Q: What does HSE06 hybrid DFT give for Ag$_6$Si$_2$O$_7$ (No. 4)?
A: The calculated smallest direct band-gap energy E$_g$,dir is 1.81 eV and the calculated energy gap including spin-orbit interaction is 1.48 eV.

Q: What does r²SCAN0 give for rock-salt RbF (Fm-3m)?
A: The calculated smallest direct band-gap energy E$_g$,dir is 8.99 eV, the D$_{calc}$ is 3.93 g/cc and the energy relative to competing phases is -613 meV atom⁻¹.
In the lab, it shows a band gap of 10.3 eV and a density of 3.86 g/cm³ (halite type).